Computed values

r2SCAN gives PtCu4Si (space group C2/m) a real part of the dielectric constant at a wavelength of 633 nm of -10 and an imaginary part of the relative permittivity at 633 nm of 12. PBEsol predicts that orthorhombic La₂SSe₂ (space group Immm) (remark: doubtful) has a hole effective mass m_h* harmonically averaged over directions of 0.483 m_e. r2SCAN gives monoclinic ScGaAl₂O₆ (space group C2/c) a stiffness coefficient c11 of 275 GPa, a stiffness coefficient c12 of 106 GPa, a stiffness coefficient c13 of 133 GPa, a stiffness coefficient c22 of 275 GPa, a stiffness coefficient c23 of 141 GPa and a stiffness coefficient c33 of 359 GPa. r2SCAN predicts that orthorhombic Y₂NiGe₆ (space group Amm2) has a N_4d(E_F) of Y in states/(eV·Y atom) of 0.30, a N_3d(E_F) of Ni in states/(eV·Ni atom) of 0.22, a N_4s(E_F) of Ge in states/(eV·Ge atom) of 0.024 and a N_4p(E_F) of Ge in states/(eV·Ge atom) of 0.16. HSE06 predicts that a neutral Cs monovacancy in orthorhombic Cs₂Li₂ZrSe₄ (space group C222) (36-atom cell) has a theoretical maximum gap around the Fermi energy of 3.445 eV and a theoretical energy gap between occupied and unoccupied states of 0.000 eV. r2SCAN+rVV10 predicts that monoclinic Ge₂SiSe₄ (space group P2₁/c) has a theoretical band gap E_g of 1.70 eV. r2SCAN with spin–orbit coupling predicts that n-type carriers in triclinic Ba₃(PSe₄)(PO₄) (space group P1̄) has a (S²σ/τ)_max at T = 300 K of 7.2 ×10¹⁰ W/(m K² s), a (S²σ/τ)_max at T = 600 K of 14 ×10¹⁰ W/(m K² s) and a (S²σ/τ)_max at T = 900 K of 18 ×10¹⁰ W/(m K² s). r2SCAN+rVV10 predicts that TaNiB (space group Cmcm) (at 2 GPa) has a D(E) averaged from about 0.2 eV below to about 0.2 eV above E_F of 0.319 states/eV per atom. r2SCAN with spin–orbit coupling predicts that n-type carriers in orthorhombic SrB₄O₇ (space group Pmn2₁) has a Seebeck coefficient S at T = 600 K and doping concentration 1e+18 cm⁻³ of -639 μV K⁻¹, a Seebeck coefficient S at T = 600 K and doping concentration 1e+19 cm⁻³ of -442 μV K⁻¹, a Seebeck coefficient S at T = 600 K and doping concentration 1e+20 cm⁻³ of -252 μV K⁻¹ and a Seebeck coefficient S at T = 600 K and doping concentration 1e+21 cm⁻³ of -103 μV K⁻¹. r2SCAN predicts that LaRuPdGe2 (space group I-4m2) has a plasma frequency of 3.87 eV, a root mean square (RMS) electron velocity on the Fermi surface of 4.92 ×10⁵ m/s, an interconnect figure of merit ρλ of 17.0 ×10⁻¹⁶ Ω m², a lowest plasma frequency ω_p of 3.15 eV, a maximum plasma energy ħω_p of 5.02 eV and a resistivity × MFP along the best axis of 11.0 ×10⁻¹⁶ Ω m². r2SCAN gives Ca2RhAuN (space group P4/mmm) an ε_2^inter(0.5 eV) of 8.0, an ε_2^inter(0.75 eV) of 6.3, an ε_2^inter(1 eV) of 10, an ε_2^inter(1.25 eV) of 19, an ε_2^inter(1.5 eV) of 20 and an ε_2^inter(2 eV) of 13. r2SCAN predicts that tetragonal TmNi₂Ge₂ (space group I4/mmm) (remark: 4f levels left out) has a theoretical band gap E_g of 0.00 eV. r2SCAN predicts that BaCu(PO4)F (space group P212121) has a m_h* (∥ a) of 1.0 m_e and a hole effective mass along [001] of 33 m_e. r2SCAN+rVV10 predicts that tetragonal La₂NiRhBi₄ (space group P4̄m2) has a real part of the dielectric constant at a wavelength of 633 nm of -2.8 and an imaginary part of the relative permittivity at 633 nm of 12. r2SCAN predicts that orthorhombic Zr₃PN (space group Cmcm) has a resistivity–mean free path product along the worst axis of 45.1 ×10⁻¹⁶ Ω m². optB86b-vdW predicts that Hf3NbC2Si2 (space group P3m1) has a D(E) averaged from about 0.2 eV below to about 0.2 eV above E_F of 0.464 states/eV per atom. B3LYP gives mullite-type Bi₂Fe₄O₉ a volume of 14.2 Å3/atom. Experimentally, Bi2Fe4O9 (Pbam) has a volume of 13.43 Å³/atom (diffraction). r2SCAN+rVV10 predicts that trigonal BiAuSe (space group P3m1) has a volume of 24.1 Å3/atom. PBEsol+DMFT at 600 K with a fixed double counting predicts that trigonal CoFeNb₂Te₄ (space group P3m1) (double counting: fixed, kelvin: 600) has a magnetic-ion share of the DMFT DOS at the gap edge where that share is smaller (0 if gapless or if a wide band sets the gap) of 0.00 %. r2SCAN+rVV10 gives cubic Cs₂LiGdBr₆ (space group Fm3̄m) a depth of the other spin channel's band edge below the valence band maximum of 0.00 eV and a conduction band edge splitting ΔE_c between spin channels of 0.90 eV. r2SCAN with spin–orbit coupling predicts that orthorhombic SrInAs (space group Pnma) (remark: The undoped crystal's own electrons and holes change the coefficient by 10 μV/K or more up to 10²⁰ per cm³ at 300 K, up to 10²⁰ at 600 K and up to 10²⁰ at 900 K, and the second set's often at heavier doping and lower temperature too. Those values, of which some even have their sign reversed, hang on the overlap, and on giving electrons and holes the same relaxation time. r2SCAN can close a real gap. HSE06 gives these bands no gap) has an undoped electrical conductivity over relaxation time at 300 K of 35 ×10¹⁸ per Ω m s, an undoped electrical conductivity over relaxation time at 600 K of 40 ×10¹⁸ per Ω m s and an undoped electrical conductivity over relaxation time at 900 K of 46 ×10¹⁸ per Ω m s. r2SCAN predicts that orthorhombic Y₆Mg₅Ag (space group Cmmm) has an ε_2^inter(3 eV) of 9.4 and an ε_2^inter(5 eV) of 6.3. r2SCAN predicts that cubic PdGa₂ (space group Fm3̄m) has a modulus of rigidity of 19.4 GPa, a Young's modulus of 54.9 GPa, a Poisson ratio (ν) of 0.42, a D_calc of 7.87 g/cm^3, a modulus of hydrostatic compression of 111 GPa and a universal anisotropy index A^U of 0.60. r2SCAN gives Dy/SiGe(110) an interface energy of -1.94 J m-2.